tetragonal F (elemental fluorine) (I4/m) (at a pressure of 2 GPa) was studied in rev-vdW-DF2, where its directional harmonic mean hole mass ⟨1/m_h*⟩⁻¹ equals 4.450 m0. Within PBEsol+U, orthorhombic Sn2LaKO6 (Imm2) is found to have a directional harmonic mean hole mass ⟨1/m_h*⟩⁻¹ of 1.652 m0. monoclinic ordered Ba1.5Sr0.5MgS3 (Cm) was studied in DFT-r2SCAN, where its directional harmonic mean hole mass ⟨1/m_h*⟩⁻¹ equals 0.721 m0. Within TASK, cubic TiSnSrBaO6 (F-43m) (remark: doubtful) is found to have a directional harmonic mean hole mass ⟨1/m_h*⟩⁻¹ of 1.100 m0. Within TASK, Sc2Te3 (R-3) is found to have a directional harmonic mean hole mass ⟨1/m_h*⟩⁻¹ of 0.252 m0. CaAgSb (F-43m) was studied in vdW-DF-cx (remark: doubtful: the gap is so narrow that the bands may be inverted), where its directional harmonic mean hole mass ⟨1/m_h*⟩⁻¹ equals 0.051 m0. Experimentally, CaAgSb (Pnma) has a hole mass of 0.5 m_e (polycrystal, 323 K, Seebeck and Hall data). Within DFT-r2SCAN, orthorhombic MgBa2P2 (Cmc21) is found to have a directional harmonic mean hole mass ⟨1/m_h*⟩⁻¹ of 0.566 m0. Within DFT (LDA), monoclinic NaHSe (sodium hydroselenide) (C2/m) (remark: doubtful: it relaxed to a cell whose proportions differ from the given one's by over 8%) is found to have a directional harmonic mean hole mass ⟨1/m_h*⟩⁻¹ of 0.859 m0, an optical transition energy (median) of 5.984 eV and a total energy with respect to the P4/nmm structure of 45.65 meV atom⁻¹. LiNaCl2 (I-42d) was studied in DFT-PBEsol, where its directional harmonic mean hole mass ⟨1/m_h*⟩⁻¹ equals 1.774 m0, its arithmetic mean of the Voigt and Reuss shear moduli equals 4.16 GPa, its modulus of elasticity (Hill average) equals 11.64 GPa, its C11 equals 28.18 GPa and its C12 equals 19.95 GPa. Ca2SnTe3 (P-3m1) was studied in DFT-r2SCAN, where its directional harmonic mean hole mass ⟨1/m_h*⟩⁻¹ equals 0.344 m0. Within DFT-r2SCAN, cubic CdIn2S4 (Fd-3m) is found to have a directional harmonic mean hole mass ⟨1/m_h*⟩⁻¹ of 0.961 m0. Experiment gives CdIn2S4 (Fd-3m) a hole mass of 0.3 m_e. tetragonal CdCu2I4 (P-42m) was studied in DFT-r2SCAN, where its directional harmonic mean hole mass ⟨1/m_h*⟩⁻¹ equals 0.702 m0. Within r²SCAN+rVV10, orthorhombic CaB2Se4 (Cccm) (remark: doubtful) is found to have a directional harmonic mean hole mass ⟨1/m_h*⟩⁻¹ of 0.521 m0. monoclinic ordered Lu2In0.5Ga0.5N3 (P2/m) was studied in DFT-PBEsol (remark: doubtful), where its directional harmonic mean hole mass ⟨1/m_h*⟩⁻¹ equals 0.548 m0. Y2HfO5 (Cmcm) (+2.4% biaxial strain in the (001) plane) was studied in DFT-r2SCAN, where its directional harmonic mean hole mass ⟨1/m_h*⟩⁻¹ equals 1.759 m0, its strain energy per atom equals 16.21 meV atom⁻¹ and its average in-plane stress (tensile positive) equals 7.006 GPa. Within vdW-DF-cx, 2H-CuYO2 (P63/mmc) ((0001) biaxial strain, ε = -1.5%) (remark: doubtful) is found to have a directional harmonic mean hole mass ⟨1/m_h*⟩⁻¹ of 6.197 m0. Within DFT-r2SCAN, antiperovskite Li3OI is found to have a directional harmonic mean hole mass ⟨1/m_h*⟩⁻¹ of 0.964 m0. CsLiS2 (Imm2) was studied in DFT-PBEsol (remark: doubtful), where its directional harmonic mean hole mass ⟨1/m_h*⟩⁻¹ equals 1.230 m0. Within DFT-r2SCAN, AgCuF6 (R-3) (remark: doubtful) is found to have a directional harmonic mean hole mass ⟨1/m_h*⟩⁻¹ of 1.361 m0. Within DFT (LDA), Ba3SnHf2O9 (P4/mmm) (at 1.5 GPa) is found to have a directional harmonic mean hole mass ⟨1/m_h*⟩⁻¹ of 1.196 m0. Within rVV10, monoclinic Ge4F4I3Br (Cm) (remark: doubtful) is found to have a directional harmonic mean hole mass ⟨1/m_h*⟩⁻¹ of 0.987 m0. Within PBEsol+D3(BJ)-ATM, orthorhombic AlGaBAs3 (Imm2) is found to have a directional harmonic mean hole mass ⟨1/m_h*⟩⁻¹ of 0.183 m0, an arithmetic mean of the Voigt and Reuss shear moduli of 52.81 GPa, a modulus of elasticity (Hill average) of 132.4 GPa, a Poisson's ratio (Voigt–Reuss–Hill average) of 0.254 and a Vickers hardness (empirical model) of 7.974 GPa. Within DFT-r2SCAN, monoclinic SnHf2Mg2O8 (C2/m) (remark: doubtful) is found to have a directional harmonic mean hole mass ⟨1/m_h*⟩⁻¹ of 2.302 m0. hexagonal ZnMg2BN3 (P63/mmc) (-2.25% (0001) biaxial strain, out-of-plane dimension fixed) was studied in DFT (LDA), where its directional harmonic mean hole mass ⟨1/m_h*⟩⁻¹ equals 0.490 m0.